Simulation summary

| Compound | Symmetry | Case | Theory | Remark | Result | experimental value |
|---|---|---|---|---|---|---|
| Pt(001) contact on GaAs(001) with Ga replaced by Si at the interface | - | 1.56×10¹⁴ atoms/cm² | HSE06 | the reference site may not be converged; a lone dopant may differ; an idealized interface; the same calculation in r2SCAN failed its lab check on Si and Ge | impurity segregation energy (interface minus bulk GaAs) -1.93 eV | - |
| BaCo12B6 | R-3m | - | r2SCAN | - | average Bader volume per Ba atom 20.8 Å³; average Bader volume per Co atom 10.4 Å³; average Bader volume per B atom 8.1 Å³ | - |
| Na2MgCl4 | Cmmm, No. 65 | - | PBEsol | - | lowest zone-centre optic mode frequency (negative when imaginary) 83.15 cm⁻¹; mean high-frequency relative permittivity 2.516; static refractive index n(0) averaged over directions 1.586 | Na2MgCl4 (Pbam): refractive index = 1.579 (at 589 nm, least principal value) |
| Sc4MgRh | F-43m | - | r2SCAN | - | shear modulus 23 GPa; tensile modulus 62 GPa | - |
| C3H20N4O10 | Fmm2, No. 42 | at 1 GPa | r2SCAN+D3(BJ) | doubtful | hole conductivity effective mass (directional harmonic mean) 5.787 m_0 | - |
| α-PtO2 | P63mc, No. 186 | Pt self-interstitial (Pt(i)), assuming phase equilibrium with the bulk decomposition products | r2SCAN+rVV10 with HSE06 band edges | further charges may be stable | formation energy at the VBM for charge state +1 3.17 eV; formation energy at the VBM for charge state 0 5.22 eV | - |
| LiLuF4 | I41/a, No. 88 | - | AM05 | - | rigidity modulus μ of the isotropic aggregate 34.4 GPa; E (polycrystalline average) 90.9 GPa; isotropic Poisson ratio ν 0.320; elastic stiffness c11 128 GPa; elastic stiffness c12 52.0 GPa; elastic stiffness c13 60.7 GPa | - |
| delafossite AgScO2 | R-3m, No. 166 | - | r2SCAN | - | theoretical density 5.57 g/cc; E_hull (compound itself excluded from the hull) -32 meV/atom; atomisation energy per atom 5.64 eV atom⁻¹ | - |
| YIr2GaSi(100) surface | P4/nmm, No. 129 | 10.2 Å thick layer | HSE06 | doubtful: it includes the strain energy of another functional's geometry | surface energy per unit area 1.81 J/m^2 | - |
| Am2Ge2O7 | Fd-3m, No. 227 | - | r2SCAN | - | B/G 1.98; longitudinal wave velocity 5.95 km/s; transverse acoustic velocity 3.27 km/s; Debye sound velocity vD 3.64 km/s; Debye characteristic temperature 477 K; theoretical minimum κL 1.3 W/(m·K) | - |
| Pd6Sb2Se | P-62m, No. 189 | - | r2SCAN | - | principal EFG component Vzz at the Sb site 16.1 ×10²¹ V/m²; ηQ(Sb) 0.00; unsigned quadrupole coupling constant (QCC) of Sb 212 MHz; highest NQR transition frequency for Sb 63.5 MHz; principal EFG component Vzz at the Se site -5.94 ×10²¹ V/m²; ηQ(Se) 0.00 | - |
| LaSi2/GaP(001) | - | - | r2SCAN with HSE06 band edges | this method failed a lab check: a barrier's change between two contacts on one III–V crystal; this method failed a lab check: a barrier's change between two nitrides or other such compounds on Si or Ge | n-type barrier height 1.44 eV; p-type barrier height 0.79 eV | - |
| BaB12H12 | P31c, No. 159 | holes | r2SCAN+SOC | The holes are so heavy that they may hop rather than move in bands, which the calculation assumes | absolute Seebeck coefficient S(T = 900 K) at doping level N = 1e+18 cm⁻³ 893 μV/K; absolute Seebeck coefficient S(T = 900 K) at doping level N = 1e+19 cm⁻³ 695 μV/K; absolute Seebeck coefficient S(T = 900 K) at doping level N = 1e+20 cm⁻³ 496 μV/K; absolute Seebeck coefficient S(T = 900 K) at doping level N = 1e+21 cm⁻³ 299 μV/K | - |
| Be3Al gate on a-ZrO2 | - | - | r2SCAN with HSE06 band edges | a learned potential made the glass; doubtful | p-type barrier height 4.268 eV | - |
| NdCrOSe2 | C2/m, No. 12 | - | r2SCAN | - | C11 168 GPa; C12 69.8 GPa; C13 56.0 GPa; C22 175 GPa; C23 64.1 GPa; C33 181 GPa | - |
| KNiAsO4 | R-3, No. 148 | - | r2SCAN+U | - | largest spin magnetic moment in an atom-centered sphere 1.71 μB | ordered moment = 1.8 μB (for Ni, neutron powder diffraction) |